SevenNet-0 (machine-learned potential) run on NbZrCrN₃ (space group I4mm, #107) finished: bulk modulus = 271 GPa
r2SCAN+rVV10 run on VNb₂TaSe₈ (space group R3m, #160) finished: states at the Fermi level = 0.33 per eV per atom
N12 run on AlZn₂CuS₄ (space group I-42m, #121), Ge_Al, 1 in 5 finished: calculated widest gap near the Fermi level = 0.971 eV, calculated gap between filled and empty levels = 0.000 eV
DD-RSH-CAM with spin-orbit coupling run on scandium digermanate (space group P2₁/c, #14) finished: calculated excess of the least direct gap over the band gap by DD-RSH-CAM = 0.00 eV
DFT-r2SCAN run on crystalline ScVN2 on amorphous Al2O3 with 2 O/nm² between them (remark: a learned potential made the glass; this method failed its lab check) finished: effective work function = 4.269 eV
r2SCAN+rVV10 run on Ba2PdCuBi2 (space group P-6m2) finished: unscreened plasma energy of free electrons = 3.01 eV, least unscreened plasma energy over polarisations = 0.25 eV, lowest plasmon = 10.25 eV, sunlight absorbed by an opaque piece = 58 %, daylight through a 10 nm film = 36 %, width of hyperbolic range = 0.29 eV
PET-MAD-S 1.6 (machine-learned potential) run on Pt5LiAg2 (space group I4/mmm) finished: elastic constant C44 = 63.49 GPa, Poisson's ratio (Hill average) = 0.351, longitudinal speed of sound in a polycrystal = 3.726 km/s, transverse speed of sound in a polycrystal = 1.784 km/s, elastic Debye temperature = 240.6 K
DFT-PBEsol run on double perovskite strontium nickel tungstate (space group I4/m, #87) finished: largest spin moment on one atom = 1.565 μB; vs experimental value: ordered moment 1.9 μB (for Ni, give or take 0.2, at 1.5 K, by neutron diffraction, on a powder)
r2SCAN+SOC run on MnCsSe₂ (space group I-4m2, #119) finished: calculated band gap = 0.0 eV
DFT-r2SCAN run on La₃N₂Cl (space group P6₃/mmc, #194) finished: permittivity at 633 nm (ε1) = -1.4, permittivity at 633 nm (ε2) = 2.5
r2SCAN with spin–orbit coupling run on PdFeAs (space group P2₁/m, #11) finished: magnetic anisotropy constant = 0.61 MJ/m³, magnetic anisotropy energy = 0.17 meV per magnetic atom
DFT-r2SCAN run on V12AlAs3 (space group Pmmm) finished: nearest neighbours (V–V) = 2.34 Å, nearest neighbours (V–As) = 2.62 Å, nearest neighbours (V–Al) = 2.65 Å
DFT-r2SCAN run on NiZrHfP (space group P2₁/m, #11) finished: wavelength (dip in reflectance) = 510 nm, reflectance (dip in reflectance) = 40 %
DFT-r2SCAN run on Tl₃Rb₅O (space group Cmcm, #63) finished: energy above hull = 0.0 meV/atom, cohesive energy = 1.91 eV/atom, density = 5.15 g/cm³, formation energy with spin-orbit coupling = -0.512 eV/atom
DFT-r2SCAN run on Sc2PtAu6 (space group C2/m) finished: states at the Fermi level = 0.36 per eV per atom
DFT-r2SCAN run on Zn₉Au₂Sr (space group I4₁/amd, #141) finished: states at the Fermi level = 0.31 per eV per atom
DFT-r2SCAN run on PtFe₄Ti (space group F-43m, #216) finished: states at the Fermi level = 0.95 per eV per atom
r2SCAN+rVV10 run on Ba₂SiTe₂S₂ (10-1) (space group P2₁/m, #11) finished: surface semilocal electron affinity = 2.36 eV, surface semilocal ionisation energy = 4.20 eV
DFT-r2SCAN run on Cu₂AgTeSe (space group P2₁/m, #11) finished: states at the Fermi level per eV per atom of its element (Ag 4d) = 0.11, states at the Fermi level per eV per atom of its element (Cu 3d) = 0.27, states at the Fermi level per eV per atom of its element (Te 5s) = 0.010, states at the Fermi level per eV per atom of its element (Te 5p) = 0.67, states at the Fermi level per eV per atom of its element (Se 4p) = 0.62
DFT-r2SCAN run on Ag₂SiSe₃ (space group Cmc2₁, #36) (remark: signs depend on the cell's orientation) finished: second-harmonic coefficient (d31) = -29.5 pm/V, second-harmonic coefficient (d33) = 28.4 pm/V, second-harmonic coefficient (d32) = -25.5 pm/V
DFT-r2SCAN run on tetragonal AgTmTe₂ finished: bulk modulus = 48 GPa
MACE-MPA-0 (machine-learned potential) run on FeZrMgGe₂ (space group C2/m, #12) (remark: without LO-TO splitting) finished: highest zone-center phonon frequency = 281 cm-1
DFT-r2SCAN run on TiAu (space group P4/mmm) finished: plasma frequency = 5.88 eV, rms Fermi velocity = 5.48 ×10⁵ m/s, resistivity times mean free path = 8.17 ×10⁻¹⁶ Ω m², lowest plasma frequency = 5.28 eV, highest plasma frequency = 6.15 eV, resistivity times mean free path along best axis = 7.65 ×10⁻¹⁶ Ω m²
r2SCAN+D3(BJ) run on C₁₀H₁₀O₄Se₂ (space group P-1, #2) finished: calculated smallest direct gap = 3.215 eV